Simulation summary

Q: What does r2SCAN give for HfTaSi (I4/mmm)?
A: The Hf 5d orbital occupancy per atom is 3.1, the Hf 5d-band center vs. EF (occupied states) is -2.11 eV, the Ta 5d orbital occupancy per atom is 4.1, the Ta 5d-band center vs. EF (occupied states) is -2.34 eV, the Si 3p orbital occupancy per atom is 3.0 and the Si 3p-band center vs. EF (occupied states) is -3.24 eV.

Task: estimate the PBEsol result for tetragonal pentatungsten trisilicide.
Answer: shear modulus 132 GPa and E-modulus 342 GPa

Q: What does r2SCAN give for Ga2VHf2 (P4/mbm, tetragonal)?
A: The plasma energy is 1.81 eV, the square root of the mean-square Fermi velocity is 2.61 ×10⁵ m/s, the λ × ρ0 is 42.3 ×10⁻¹⁶ Ω m², the min. plasma freq. is 1.46 eV, the largest principal plasma frequency is 1.96 eV and the ρ0λ along the best axis is 35.3 ×10⁻¹⁶ Ω m².

Q: What does a learned potential give for amorphous Al48Si42Sr10 oxynitride with 12% N?
A: The mass density (ρ) is 2.877 g cm⁻³, the atomic number density ρ0 is 76.395 atoms/nm³ and the mean cation coordination number is 4.419.

Q: What does PBEsol+DMFT at 600 K with a fixed double counting give for Cr4ZnCuSe8 (F-43m, cubic)?
A: The magnetic-ion share of the DMFT DOS at the gap edge where that share is smaller (0 if gapless or if a wide band sets the gap) is 0.00 %.

Task: estimate the HSE06 + SOC result for holes in AgAsSeO6 (P312, trigonal).
Answer: peak relaxation-time-normalized power factor at 300 K 46 ×10¹⁰ W/(m K² s), peak relaxation-time-normalized power factor at 600 K 77 ×10¹⁰ W/(m K² s) and peak relaxation-time-normalized power factor at 900 K 88 ×10¹⁰ W/(m K² s)

Q: What does r2SCAN with HSE06 band edges give for Cl(O) in InTaP2O12S (Cc, monoclinic) (at (0.44, 0.45, 0.36) on Wyckoff site 4a, growth optimized to form this defect)?
A: The defect formation energy of the +1 charge state for EF at the valence band edge is -1.20 eV, the defect formation energy of the 0 charge state for EF at the valence band edge is 2.54 eV and the defect formation energy of the -1 charge state for EF at the valence band edge is 6.67 eV.

Q: What does HSEsol give for manganese aluminium boride MAB phase (Cmmm, orthorhombic)?
A: The computed Eg is 0.00 eV.
In the lab, Mn2AlB2 (Cmmm) shows a band gap of 0 eV (metallic, no gap).

Q: What does r2SCAN+rVV10 give for Bi2Sn2Ca (R-3m, rhombohedral)?
A: The ε2 at 0.5 eV excluding the intraband (Drude) term is 19, the ε2 at 0.75 eV excluding the intraband (Drude) term is 24, the ε2 at 1 eV excluding the intraband (Drude) term is 23, the ε2 at 1.25 eV excluding the intraband (Drude) term is 25, the ε2 at 1.5 eV excluding the intraband (Drude) term is 27 and the ε2 at 2 eV excluding the intraband (Drude) term is 39.

Task: estimate the r2SCAN+rVV10 with HSE06 band edges result for I4mm Pb2ZrTiO6(100) [perovskite (110)] on P4mm BaTiO3(110), fit 3.
Answer: valence band offset (film relative to the substrate) 0.542 eV

Task: estimate the HSE06 result for elpasolite AlLiK2H6 (under biaxial strain of +0.8% in the (001) plane).
Answer: computed direct band gap 3.965 eV

Q: What does r2SCAN+rVV10 give for the CsCl-type PrCd (100)/cubic CaO (100) interface?
A: The shortest distance across the interface is 2.71 Å and the interface dipole barrier is 2.16 eV.